DFT results

PBEsol+DMFT gives the IrFe$_2$Zr$_3$(110) surface (P4/mmm, No. 123) (t$_{film}$ = 6.8 Å) an electronic heat capacity coefficient γ of 41.442 mJ/(mol K²). r²SCAN gives Mn2Pd8Si (Immm) an energy above hull of 56 meV/atom, a cohesive energy of 4.41 eV/atom, a states at Fermi level of 0.29 per eV per atom, an unenhanced Sommerfeld coefficient of 7.6 mJ/(mol K²) and a density of 9.91 g/cm³. r²SCAN gives HfCuCa$_2$Se$_5$ (Cmc2$_1$, No. 36) an energy above hull of 84 meV/atom, a cohesive energy of 4.52 eV/atom, a states at Fermi level of 0.34 per eV per atom, an unenhanced Sommerfeld coefficient of 7.29 mJ/(mol K²), a density of 5.70 g/cm³ and a formation energy with spin-orbit coupling of -1.512 eV/atom. r²SCAN gives In$_2$Pt$_3$Mg (P2/m, No. 10) an energy above hull of 72 meV/atom, a cohesive energy of 4.57 eV/atom, a states at Fermi level of 0.27 per eV per atom, an unenhanced Sommerfeld coefficient of 3.84 mJ/(mol K²), a density of 13.66 g/cm³ and a formation energy with spin-orbit coupling of -0.608 eV/atom. PET-OMat, harmonic, at constant volume, on a structure that the potential relaxed and DFT didn't predicts that MnScThO5 (Pc) has a harmonic heat capacity at 298 K by a learned potential of 160.0 J/(mol K). r²SCAN gives Zn$_3$NiTi$_2$ (P6/mmm, No. 191) an energy above hull of 96 meV/atom, a cohesive energy of 3.31 eV/atom, a states at Fermi level of 0.60 per eV per atom, an unenhanced Sommerfeld coefficient of 8.46 mJ/(mol K²) and a density of 6.85 g/cm³. r²SCAN gives CaIr4P3 (P4/mmm) an energy above hull of 68 meV/atom, a cohesive energy of 5.84 eV/atom, a states at Fermi level of 0.21 per eV per atom, an unenhanced Sommerfeld coefficient of 4.00 mJ/(mol K²), a density of 12.28 g/cm³ and a formation energy with spin-orbit coupling of -0.725 eV/atom. r²SCAN gives orthorhombic calcium silicon nitride (CaSiN2) an isochoric heat capacity (50 K) of 7.6 J/(mol K), an isochoric heat capacity (100 K) of 23.2 J/(mol K), an isochoric heat capacity (200 K) of 49.2 J/(mol K), an isochoric heat capacity (298 K) of 66.0 J/(mol K), an isochoric heat capacity (600 K) of 87.6 J/(mol K) and an isochoric heat capacity (1000 K) of 94.8 J/(mol K). r²SCAN+rVV10 gives ZrSc$_2$Sr$_3$As$_6$ (C2/m, No. 12) an energy above hull of 89 meV/atom, a cohesive energy of 4.56 eV/atom, a states at Fermi level of 0.41 per eV per atom, an unenhanced Sommerfeld coefficient of 11.8 mJ/(mol K²) and a density of 4.95 g/cm³. r²SCAN gives MgPtSbO6 (P-31c) an energy above hull of 85 meV/atom, a cohesive energy of 4.44 eV/atom, a states at Fermi level of 0.31 per eV per atom, an unenhanced Sommerfeld coefficient of 6.48 mJ/(mol K²), a density of 7.12 g/cm³ and a formation energy with spin-orbit coupling of -1.450 eV/atom. r²SCAN+rVV10 predicts that europium magnesium antimonide (EuMg$_{2}$Sb$_{2}$) (P$\bar{3}$m1) has an isochoric heat capacity (50 K) of 48.5 J/(mol K), an isochoric heat capacity (100 K) of 86.5 J/(mol K), an isochoric heat capacity (200 K) of 112.0 J/(mol K), an isochoric heat capacity (298 K) of 118.5 J/(mol K), an isochoric heat capacity (600 K) of 123.0 J/(mol K) and an isochoric heat capacity (1000 K) of 124.0 J/(mol K). When EuMg2Sb2 (P-3m1) is measured, the heat capacity is 118 J/(mol K) (trigonal CaAl2Si2-type, single crystal, 300 K, heat capacity). PBEsol+DMFT predicts that Ni$_2$YLa$_2$B$_2$N$_3$ (I4/mmm, No. 139) has an electronic heat capacity coefficient γ of 9.50 mJ/(mol K²).